Q: What unit cell volume has been measured for K3NaS2O8 (P-3m1, Z = 1, diffraction)?
A: 201.5 Å³, or 14.40 Å³ per atom.

Task: give the experimental result for Cs2Ti2S9 (R3, hexagonal axes, Z = 9, 153 K, diffraction).
Answer: unit cell volume 3132 Å³, or 26.77 Å³ per atom

Task: give the experimental result for MnTiO3 (E2_2 (ilmenite type), R-3, hexagonal axes, 30 atoms per cell).
Answer: unit cell volume 328.6 Å³, or 10.95 Å³ per atom

Task: give the experimental result for PbSe2O5 (P21/c, 32 atoms per cell, 295 K, diffraction).
Answer: unit cell volume 498.5 Å³, or 15.58 Å³ per atom

Q: What unit cell volume has been measured for CuCrO2 (R-3m, hexagonal axes, Z = 3, powder, 295 K, XRD)?
A: 130.5 Å³, or 10.88 Å³ per atom.

Task: give the experimental result for La4Se3O4 (Amm2, 22 atoms per cell, diffraction).
Answer: unit cell volume 466.1 Å³, or 21.19 Å³ per atom

Task: give the experimental result for La3InO (Pm-3m, Z = 1, X-ray powder diffraction).
Answer: unit cell volume 130.5 Å³, or 26.10 Å³ per atom